Computed values

At the Boltzmann equation in the hybrid HSE06 level, Mg3Ga2S6 (space group R3) (temperature: 300) shows a mean phonon thermal conductivity at 300 K from Boltzmann transport with the HSE06 hybrid functional of 6.30 W m-1 K-1, a HSE06 Boltzmann-transport lattice thermal conductivity κ_l along the poorest-conducting direction at 300 K of 6.20 W m-1 K-1, a κ_ph anisotropy ratio (max/min, 300 K, HSE06-BTE) of 1.02, an avg. phonon linewidth/frequency (300 K, BTE, HSE06) of 1.39 % and a coherence fraction κ_C/κ_L at 300 K (HSE06, BTE) of 2.38 %.
At the DFT-r2SCAN level, Cu1 Hf2 Zr1 (space group No. 123) shows a plasma frequency ω_p of 3.05 eV, an rms band velocity at the Fermi level of 3.39 ×10⁵ m/s, a ρλ of 19.1 ×10⁻¹⁶ Ω m², a minimum unscreened plasma frequency of 2.03 eV, a maximum plasma frequency of 3.45 eV and a ρ × λ (best axis) of 15.1 ×10⁻¹⁶ Ω m².
At the r2SCAN+U level, Au3 Fe1 O6 (space group No. 12) (at 600 K) shows a phonon frequency below which 50% of the heat is carried for a grain size of 100 nm of 80 cm^-1 and a phonon frequency below which 90% of the heat is carried for a grain size of 100 nm of 170 cm^-1.
According to r2SCAN+U, Li8 Mn1 O6 (space group No. 148) has an electron effective mass in the ab plane of 3.8 m0 and an electron effective mass m_e* along the c direction of 3.5 m0.
According to DFT-HSE06, C2 Fe1 Mg1 O6 (space group No. 148) has a theoretical band-gap energy of 3.9 eV.
At the BLYP level, Ga1 Mn3 Pt12 (space group No. 123) (remark: doubtful: it includes the strain energy of another functional's geometry) shows an E_f of -0.3 eV atom⁻¹.
At the DFT-r2SCAN level, Heusler Rh2CuSn (space group No. 225) shows a R(450 nm) of 48 %, a R(550 nm) of 54 %, a R(633 nm) of 56 % and a R(650 nm) of 57 %.
At the r2SCAN and r2SCAN+rVV10 level, As2 C1 O5 (space group No. 1) (remark: signs depend on the cell's orientation) shows an EO coefficient r22 of 7.62 pm/V, an EO coefficient r11 of -4.72 pm/V, an EO coefficient r62 of -3.42 pm/V, an EO coefficient r42 of -3.26 pm/V, an EO coefficient r23 of -2.87 pm/V and an EO coefficient r43 of 2.64 pm/V.
According to r2SCAN+U, Co1 Fe1 O6 Sr2 (space group No. 139) has a magnetisation μ_0M of 0.72 T and an electron spin polarisation at ε_F of 65 %. In experiments on SrFe0.5Co0.5O3 (alloy, Pm-3m), the saturation moment per atom is 0.604 μB.
According to DFT-r2SCAN, Au1 Cu1 Ti2 (space group No. 123) has a bandwidth of the spin-wave dispersion of 503 meV.
At the first-order quasi-harmonic phonons in HSE06 (with r2SCAN's k-mesh correction) level, scheelite SrWO4 shows a HSE06 equilibrium volume at 300 K with phonon contributions of 15.05 A^3/atom and a fraction of the positive expansion contribution compensated by NTE modes (mode Grüneisen parameter γ_i < 0) at 300 K, calculated with HSE06 of 0.00 %.
According to DFT (LDA), La1 Mg2 Nb1 O6 (space group No. 146) has a volume per atom of 12 A^3/atom.
According to PBEsol+DMFT at 600 K with a fixed double counting, paramagnetic, Pd8Te (space group I4/mmm) has a DMFT bandgap E_g in the PM phase of 0.0 eV, a correlation-induced mass enhancement calculated with DMFT of 1.10, a Sommerfeld coefficient γ per formula unit from DMFT of 17.5 mJ/(mol K²), a largest unscreened (instantaneous) local moment along one axis within DMFT of 0.68 Bohr magnetons and a largest PM-state long-lived site magnetic moment along one axis calculated with DMFT of 0.10 Bohr magnetons.
According to DFT-r2SCAN, La2VIr3P4 (space group P-4m2) has an occupation n_5d per La atom of 2.3, a mean energy of the filled lanthanum 5d states measured from the Fermi level of -3.19 eV, an occupation n_4f per La atom of 0.2, a mean energy of the filled lanthanum 4f states measured from the Fermi level of -2.02 eV, an occupation n_3d per V atom of 4.0 and a mean energy of the filled vanadium 3d states measured from the Fermi level of -1.65 eV.
At the DFT-r2SCAN level, Ca4AuCu (space group I422) shows a lowest Γ-point phonon frequency excluding acoustic modes (imaginary reported as negative) of -42.56 cm^-1.
According to DFT-PBEsol, H6 Ir1 K1 Pb1 (space group No. 156) (remark: doubtful) has a direction-averaged hole mass m_h (harmonic mean) of 1.321 m0.